Computed values

At the r²SCAN level, NbW3Mo2C3 [P3m1] shows a formation energy from the elements of -0.14 eV/atom. At the r²SCAN level, Ga₈Al intermetallic [P1̄] (remark: metallic, and in good metals electrons carry most of the heat) shows a bulk-to-shear modulus ratio of 3.22, a longitudinal sound velocity of 3.81 km s⁻¹, a v_t of 1.78 km s⁻¹, an average sound speed v_avg of 2.01 km s⁻¹, a Debye temperature of 228 K and an amorphous limit of the lattice thermal conductivity of 0.60 W m⁻¹ K⁻¹. At the r²SCAN level, KCuF5 [Imma] shows a closest Cu–F contact distance of 1.76 angstrom and a closest K–F contact distance of 2.73 angstrom. At the PBEsol ΔSCF, scaled to measurement level, KGdC₂O₆ [C2/c] shows a predicted lowest Ce³⁺ 4f → 5d excitation energy of 3.41 eV.